[hybrid DFT (HSE06)] BaSi in Cmcm: theoretical energy gap = 0.00 eV
[a study of an altermagnet's splitting in HSE06 (with r2SCAN's k-mesh correction)] perovskite CrTlO₃: HSE06-calculated average altermagnetic (AM) splitting of opposite-spin bands = 0.029 eV
[RPBE] Ga₄NiPa₂Te₂(001) slab in I4/mmm: energy of hydrogen adsorption with the revised Perdew–Burke–Ernzerhof (RPBE) functional = 0.18 eV, *CO adsorption energy ΔE from RPBE = -0.33 eV, RPBE adsorption energy of H relative to that of CO = 0.51 eV
[r2SCAN+rVV10] RbGeH₃ in Cm: volume per atom = 19.6 A^3/atom
[DFT (r2SCAN)] CaInGa in P63mc: crystallographic density Dx = 5.19 g/cm^3, decomposition energy (negative if stable) = 18 meV/atom, atomization energy per atom = 3.02 eV per atom, DOS at EF = 0.10 per eV per atom
[hybrid DFT (HSE06)] CrGeO₄ in I4₁md: max. atomic moment = 1.74 μB, μ_0M_s = 0.42 T, E(lowest non-FM order) − E(FM) = 12 meV per magnetic atom
[DFT (r2SCAN)] AuRb in P2₁2₁2₁: net magnetic moment μ = 0.00 Bohr magnetons per atom
[DFT (r2SCAN)] In₂IrNa in Cmcm: net magnetic moment μ = 0.00 Bohr magnetons per atom
[hybrid DFT (HSE06)] Bi₃LiO₄I₂ in Amm2: theoretical minimum vertical gap between the valence and conduction bands = 3.27 eV
[DFT (PBEsol)] zinc-blende ZnS in F4̄3m, -3% biaxial strain parallel to (001), zero out-of-plane strain: strain energy Es = 22.77 meV/atom
[HSE06+D3] Pb₅Sr₃TeBr₁₄ in Imm2: volume per atom = 29.8 A^3/atom
[DFT (PBEsol)] B1 HfN: electronic density of states near the Fermi level (within about 0.4 eV) = 0.296 states/eV per atom, orientationally averaged unscreened plasma frequency = 9.318 eV, orientationally averaged ρλ figure of merit = 6.507 10⁻¹⁶ Ω m²; vs experiment: HfN (Fm-3m): plasma energy = 8.01 eV (film, 295 K, Drude-Lorentz fit to published optical spectra)
[DFT (r2SCAN)] Ir₃FeGd₂Si₄ in P4̄m2: max. atomic moment = 7.09 μB, μ_0M_s = 0.00 T, absolute value of the spin polarization at EF = 0.0 %, E(lowest non-FM order) − E(FM) = -15 meV per magnetic atom
[optB86b-vdW] B2 AlCo, under uniaxial strain of -1% in the [001] direction: theoretical energy gap = 0.00 eV; vs experiment: unstrained AlCo (Pm-3m): band gap = 0 eV (metallic, no gap)
[DFT (PBEsol)] Bi₂Mg₂Ca in P3̄m1, pressurized to 2 GPa (remark: without LO-TO splitting): top zone-centre optical mode = 244 cm-1
[DFT (r2SCAN)] Ir₆FeMn₃ in P4/mmm, transition: Curie: energy of the spin-disordered state relative to the magnetically ordered state = 144 meV per spin, local magnetic moment size in the magnetically disordered state relative to the ordered state = 100 %, pressure difference Δp (magnetically disordered minus ordered) = 1.4 GPa